DFT results

DFT-r2SCAN run on ZnSiAsP in I212121 finished: vibrational entropy (50 K) = 8.8 J/(mol K), vibrational entropy (100 K) = 30.4 J/(mol K), vibrational entropy (200 K) = 72.0 J/(mol K), vibrational entropy (298 K) = 104.4 J/(mol K), vibrational entropy (600 K) = 168.8 J/(mol K), vibrational entropy (1000 K) = 218.8 J/(mol K)
PBEsol+DMFT run on CrMn3P4 in Pm finished: electronic heat capacity coefficient γ = 45.400 mJ/(mol K²)
DFT-r2SCAN run on cubic Y12Ni6In in Im-3, no. 204 finished: energy above hull = 0.0 meV/atom, cohesive energy = 4.54 eV/atom, states at Fermi level = 0.89 per eV per atom, unenhanced Sommerfeld coefficient = 39.7 mJ/(mol K²), density = 5.53 g/cm³
DFT-r2SCAN run on tetragonal Ba3Sr4In in P4/mmm, no. 123 finished: energy above hull = 29 meV/atom, cohesive energy = 2.11 eV/atom, states at Fermi level = 0.30 per eV per atom, unenhanced Sommerfeld coefficient = 5.76 mJ/(mol K²), density = 3.37 g/cm³
DFT-r2SCAN run on cubic BaSnO3 in Pm-3m finished: volume at 300 K = 14.27 Å³/atom, density at 300 K = 7.07 g/cm³, static bulk modulus = 158 GPa, bulk modulus at 0 K = 154 GPa, bulk modulus at 300 K = 151 GPa, heat capacity at constant pressure at 300 K = 105.0 J/(mol K); vs experimental value: volume 13.87 Å³/atom (diffraction), density 7.23 g/cm³ (cubic, calculated from lattice constant), bulk modulus 145.8 GPa (polycrystal, 95% dense, ultrasonic pulse-echo)
PBEsol+DMFT run on rhombohedral TiTa4 in R-3m, no. 166 finished: electronic heat capacity coefficient γ = 18.340 mJ/(mol K²)
PBEsol+DMFT run on Co3Ni2 in P4/mmm finished: electronic heat capacity coefficient γ = 83.85 mJ/(mol K²)
r2SCAN+rVV10 run on tetragonal CoMnS2 in P-4m2, no. 115 finished: energy above hull = 160 meV/atom, cohesive energy = 4.29 eV/atom, states at Fermi level = 0.24 per eV per atom, unenhanced Sommerfeld coefficient = 2.24 mJ/(mol K²), density = 3.91 g/cm³
DFT-r2SCAN run on tetragonal Sc3Mg4Ag in P4/mmm, no. 123 finished: energy above hull = 25 meV/atom, cohesive energy = 2.80 eV/atom, states at Fermi level = 0.70 per eV per atom, unenhanced Sommerfeld coefficient = 13.28 mJ/(mol K²), density = 3.22 g/cm³
DFT-r2SCAN run on monoclinic Sc6AgC3 in P21/m, no. 11 finished: energy above hull = 34 meV/atom, cohesive energy = 5.50 eV/atom, states at Fermi level = 0.63 per eV per atom, unenhanced Sommerfeld coefficient = 14.9 mJ/(mol K²), density = 4.04 g/cm³
DFT-PBEsol run on rhombohedral germanium monoselenide (GeSe) finished: heat capacity at constant pressure at 300 K = 49.14 J/(mol K), entropy at 298.15 K = 81.96 J/(mol K); vs experimental value: GeSe (Pnma): heat capacity 49.9 J/(mol K) (298 K), standard entropy 79.6 J/(mol K) (single crystal, 298.15 K)
r2SCAN+U+rVV10, quasi-harmonic to first order, at constant pressure, with the electrons' part, if any run on trigonal manganese bromide (MnBr2) in P-3m1, no. 164 finished: heat capacity at constant pressure at 300 K by r2SCAN+U = 73.8 J/(mol K); vs experimental value: heat capacity 75.31 J/(mol K) (298 K)
DFT-r2SCAN run on monoclinic Ni3ZnSi5 in C2/c, no. 15 finished: energy above hull = 0.0 meV/atom, cohesive energy = 4.67 eV/atom, states at Fermi level = 0.22 per eV per atom, unenhanced Sommerfeld coefficient = 4.68 mJ/(mol K²), density = 5.38 g/cm³
DFT-r2SCAN run on tetragonal Ti3CrRh2 in P4/mmm, no. 123 finished: energy above hull = 26 meV/atom, cohesive energy = 5.32 eV/atom, states at Fermi level = 0.64 per eV per atom, unenhanced Sommerfeld coefficient = 9.00 mJ/(mol K²), density = 7.69 g/cm³
r2SCAN+rVV10 run on amorphous Zn55Sn21Ga13Al11 oxide (remark: a learned potential made the glass) finished: vibrational entropy at 300 K = 2.51 k_B per atom, zero-point energy = 66.1 meV/atom
PBEsol+DMFT run on cubic Co2NiAl in Fm-3m, no. 225 finished: electronic heat capacity coefficient γ = 51.20 mJ/(mol K²)